Calculated properties

We ran r2SCAN+U on CsCr3O8 (space group Pnma) and found that its volume is 15.5 Å³ per atom. When CsCr3O8 (Pnma) is measured, the volume is 15.12 Å³/atom (diffraction).

When ScSiGe (space group Cmcm) is calculated with r2SCAN, the volume is 17.6 Å³ per atom.

We ran r2SCAN on ScNi2Al4 (space group Pnma) and found that its volume is 14.8 Å³ per atom.

We ran r2SCAN on ScZr3N (space group P21/c) and found that its volume is 19.5 Å³ per atom.

When Cs3Sm2TbTe6 (space group C2/m) is calculated with r2SCAN+rVV10, the volume is 39.7 Å³ per atom.

We ran rMS-RPBEl on CdSe (space group Fm-3m) and found that its volume is 23.4 Å³ per atom. Experimentally, CdSe (P63mc) has a volume of 28.05 Å³/atom (diffraction).

When BaIn2O4 (space group I4/mmm) is calculated with PBEsol+D3(BJ), the volume is 14.6 Å³ per atom. Experimentally, BaIn2O4 (P21/c) has a volume of 14.68 Å³/atom (diffraction).

When ScZnGaO4 (space group Imma) is calculated with r2SCAN+D3(BJ), the volume is 11.0 Å³ per atom.

When C12H14Cl2N2O8 (space group P-1) (at 4.5 GPa) is calculated with rVV10, the volume is 8.4 Å³ per atom. Measurements on C12H14Cl2N2O8 (P-1) at ambient pressure find a volume of 10.17 Å³/atom (120 K, diffraction).

When Sc3RuRh2Ge3 (space group Amm2) is calculated with r2SCAN, the volume is 16.3 Å³ per atom.

We ran PET-MAD (a learned potential that was trained on r2SCAN), at its own relaxed structure and not DFT's on YAg2 (space group I4/mmm) and found that its volume is 21.3 Å³ per atom.

When rock-salt HfC is calculated with PBE, the volume is 12.6 Å³ per atom.